First-principles data

Task: estimate the HSEsol result for ZrICl (Pnma, orthorhombic).
Answer: energy of formation -1.46 eV per atom

Q: What does DFT-HSE06 give for Rb<sub>2</sub>HgNiCl<sub>6</sub> (I4/mmm, tetragonal)?
A: The energy of formation is -1.40 eV per atom.

Task: estimate the DFT-r2SCAN result for RuAsP (Pmn21).
Answer: static permittivity 30.2

Task: estimate the DFT-r2SCAN result for Mg<sub>2</sub>Cu<sub>2</sub>GeSi (P4/nmm, tetragonal).
Answer: density 4.80 g/cm³, energy above competing phases 47 meV/atom, cohesive energy 3.47 eV/atom and states at Fermi level 0.28 per eV per atom

Task: estimate the DFT-r2SCAN result for D03 Cu<sub>3</sub>Al (pressure: 5 GPa).
Answer: volume 11.7 Å³ per atom

Task: estimate the DFT-PBE result for CdZnO<sub>2</sub> (Pmc2<sub>1</sub>, orthorhombic) (under uniaxial strain of +2% in the [001] direction).
Answer: energy relative to the unstrained cell 1.714 meV/atom and uniaxial stress, positive in tension 2.048 GPa

Q: What does HSEsol give for CsLaHfO<sub>4</sub> (Pnma, orthorhombic)?
A: The net moment is 0.00 μB per atom.

Q: What does PET-OMAD-S (machine-learned potential) give for ZrP (Fm-3m)?
A: The volume is 17.9 Å³ per atom.
Experiment gives it a volume of 18.30 Å³/atom (diffraction).

Task: estimate the DFT (LDA) result for rock-salt SrSe (Fm-3m) (+4.5% shear strain between [001] and [110]).
Answer: energy relative to the unstrained cell 4.017 meV/atom and shear stress 0.992 GPa

Task: estimate the r²SCAN+U result for Ni<sub>4</sub>FeO<sub>5</sub> (C2/m, monoclinic).
Answer: density 6.58 g/cm³ and energy above competing phases 32 meV/atom

Task: estimate the r²SCAN+rVV10 result for SrMn<sub>2</sub>As<sub>2</sub> (P-3m1, trigonal).
Answer: largest atomic moment 4.05 μB, magnetisation 0.00 T and lead of parallel spins over the best other order -317 meV per magnetic atom
When it is measured, the ordered moment is 3.6 μB (trigonal CaAl2Si2-type, for Mn, neutron diffraction).

Q: What does r²SCAN+U give for BaNiSi2O6 (I4/mmm)?
A: The net moment is 0.00 μB per atom.

Task: estimate the r²SCAN+U+rVV10 result for SrMn<sub>2</sub>O<sub>4</sub> (P2<sub>1</sub>/m, monoclinic).
Answer: density 5.40 g/cm³ and energy above competing phases 56 meV/atom

Task: estimate the DFT-PBEsol result for Sr2YN2 (P-3m1).
Answer: energy of formation -1.06 eV per atom

Task: estimate the spin-polarised G0W0@HSE06 result for CrSnF<sub>4</sub> (I4/mcm, tetragonal) (start: HSE06).
Answer: margin from the conduction edge up to the lowest empty d level by G0W0 from HSE06 1.55 eV

Task: estimate the GLLB-SC result for Sc<sub>2</sub>AlN<sub>3</sub> (P-3m1, trigonal) (+2% equibiaxial strain in (10-10)).
Answer: calculated smallest direct gap 3.087 eV

Task: estimate the r²SCAN+rVV10 result for BiBrF<sub>2</sub> (P2<sub>1</sub>/m, monoclinic).
Answer: density 7.47 g/cm³ and cohesive energy 3.47 eV/atom

Q: What does r²SCAN+rVV10 give for 1T-platinum disulfide?
A: The energy of formation is -0.44 eV per atom.
Experimentally, it has a formation enthalpy of -26.64 kcal/mol (298 K).

Task: estimate the DFT-HSE06 result for orthorhombic rubidium lithium bromide RbLi2Br3 (#71).
Answer: calculated band gap 5.51 eV

Q: What does DFT-HSE06 give for chromium(III) fluoride (Imma, orthorhombic)?
A: The energy of formation is -3.05 eV per atom.
In the lab, CrF3 (hexagonal, R-3c) shows a formation enthalpy of -1159 kJ/mol (298 K).

Q: What does DFT-HSE06 give for LaAuO (P4/nmm, tetragonal)?
A: The calculated least direct gap is 0.86 eV.

Q: What does DFT-r2SCAN give for B2 cobalt aluminide (at the lattice parameters of CoFe)?
A: The net moment is 0.07 μB per atom.

Q: What does r²SCAN+rVV10 give for Sr<sub>2</sub>Zn<sub>2</sub>I (P-6m2, hexagonal)?
A: The energy of formation is -0.80 eV per atom.

Q: What does r²SCAN+rVV10 give for barium dimolybdate (I4/mmm, tetragonal)?
A: The net moment is 0.00 μB per atom.

Q: What does r²SCAN+U give for chromium arsenate (Cmcm, orthorhombic)?
A: The density is 4.75 g/cm³ and the energy above competing phases is -44 meV/atom.

Q: What does DFT-PBE give for GeIrI (Pca21)?
A: The density is 10.05 g/cm³ and the cohesive energy is 4.23 eV/atom.

Q: What does revTPSS give for PtS (P42/mmc) (-2.25% uniaxial strain along [001])?
A: The volume is 18.6 Å³ per atom.
In the lab, unstrained PtS (P42/mmc) shows a volume of 18.36 Å³/atom (diffraction).

Q: What does DFT-r2SCAN give for CsScSnSe3 (Cmcm)?
A: The energy of formation is -1.34 eV per atom.

Q: What does r²SCAN+rVV10 give for defect chalcopyrite cadmium thioaluminate (I-4, tetragonal)?
A: The energy of formation is -1.15 eV per atom.

Q: What does DFT-PBEsol give for Cd3HgS4 (Cm)?
A: The density is 5.531 g/cm³, the mean distance to the nearest neighbour is 2.528 Å, the lattice constant a is 15.27 Å, the lattice constant b is 4.141 Å, the lattice constant c is 7.163 Å and the β of the conventional cell is 118.0 °.

Q: What does DFT-PBE give for FeSi-type ruthenium monosilicide?
A: The Poisson's ratio (Hill average) is 0.292, the longitudinal speed of sound in a polycrystal is 6.502 km/s, the transverse speed of sound in a polycrystal is 3.525 km/s and the elastic Debye temperature is 494.7 K.

Q: What does PBE force theorem, Monte Carlo give for Ba<sub>2</sub>Ca<sub>2</sub>Fe<sub>4</sub>O<sub>9</sub> (I4/mmm, tetragonal) (transition: Néel)?
A: The Néel temperature by the force theorem is 961 K.